crystal & symmetry & functional & remark & result & experiment \\
\hline
SrMn$_{2}$Bi$_{2}$ & P$\bar{3}$m1, #164 & r2SCAN & - & volume 30.1 Å³ per atom & - \\
ScPtSn & Pnma, #62 & r2SCAN & - & volume 19.9 Å³ per atom & ScPtSn (P-62c): volume = 19.13 Å³/atom (diffraction) \\
YGaS2 & R-3m & r²SCAN+rVV10 & - & magnetic moment 0.00 μB per atom & - \\
PH$_{2}$F$_{3}$ & P1, #1 & r²SCAN+D4 & - & magnetic moment 0.00 μB per atom & - \\
CuBr with 35% CuI, doped with 10^17.5 cm⁻³ Li, grown at 220 °C with anion share 1 & - & HSE (33% exact exchange) defect energies in mass action & an upper limit & log10 of the compensating charge per cm³ 12 & - \\
beta-Li$_{5}$AlO$_{4}$ & - & PBE & - & bulk modulus 80 GPa & - \\
NaFe(SO$_{4}$)$_{2}$ & C2/m, #12 & r²SCAN+U & - & density 3.05 g/cm³ & - \\
K$_{3}$AuS & Pm$\bar{3}$m, #221 & r2SCAN & - & volume 42.5 Å³ per atom & - \\
NaMoO$_{2}$ & R$\bar{3}$m, #166 & r2SCAN & - & density 5.97 g/cm³; energy above competing phases 138 meV/atom; cohesive energy 4.92 eV/atom; states at Fermi level 0.11 per eV per atom & - \\
NaPa$_{3}$O$_{8}$ & Pm$\bar{3}$m, #221 & r²SCAN+rVV10 & - & formation energy -3.74 eV per atom & - \\
Nb7B6C3 & Cmmm & r2SCAN & - & formation energy -0.77 eV per atom & - \\
double perovskite Cs$_{2}$AgInF$_{6}$ & Fm$\bar{3}$m, #225 & PBE0 & - & formation energy -2.51 eV per atom & - \\
NaScSe$_{2}$ & R$\bar{3}$m, #166 & HSE06 & - & calculated least direct gap 3.05 eV; density 4.08 g/cm³; energy above competing phases -131 meV/atom & - \\
Hg$_{3}$CrO$_{6}$ & P$\bar{1}$, #2 & r²SCAN+rVV10 & - & shear modulus 17 GPa; Young's modulus 47 GPa & - \\
CaTiS2 & R-3m & r2SCAN & - & density 3.27 g/cm³; energy above competing phases 151 meV/atom; cohesive energy 5.07 eV/atom & - \\
CsTe$_{2}$O$_{6}$ & R$\bar{3}$m, #166 & r2SCAN & - & mean lattice thermal conductivity with one isotope of each element at 300 K by the Boltzmann equation in r2SCAN 2.56 W/(m K); share of the heat-carrying phonons' scattering that is by four-phonon collisions at 300 K by the Boltzmann equation in r2SCAN 14 % & - \\